Computed values

Experimentally, Eu2GeS4 (P21/m) has a volume of 24.56 Å³/atom (diffraction). At the DFT-PBE level, monoclinic Eu₂GeS₄ (P2₁, no. 4) shows a volume of 24.9 Å³/atom.
At the r2SCAN+rVV10 level, monoclinic HgPt₄S₅ (C2/c, no. 15) shows a volume of 19.1 Å³/atom.
In experiments on Au3Cu (Pm-3m), the volume is 15.58 Å³/atom (diffraction). According to EAM (force field), L12 Au₃Cu has a volume of 15.7 Å³/atom.
In the lab, MnSbS2Br (C2/m) shows a volume of 23.38 Å³/atom (diffraction). According to r2SCAN+rVV10, monoclinic MnSbS₂Br (C2/m, no. 12) has a volume of 22.8 Å³/atom.
At the DFT (r2SCAN) level, rhombohedral Y₄Zr₃O₁₂ (R3, no. 146) shows a volume of 13.1 Å³/atom.
Measurements on ZnF2 (P42/mnm) find a volume of 11.55 Å³/atom (diffraction). At the MS2 level, tetragonal zinc(II) fluoride shows a volume of 11.7 Å³/atom.
As measured, CdSe (P63mc) at ambient pressure has a volume of 28.05 Å³/atom (diffraction). At the DFT-PBEsol level, wurtzite CdSe (P63mc) (at 4 GPa) shows a volume of 26.5 Å³/atom.
In the lab, CsGeI3 (R3m) shows a volume of 42.79 Å³/atom (293 K, diffraction). According to DFT (r2SCAN), rhombohedral perovskite cesium triiodogermanate has a volume of 44.6 Å³/atom.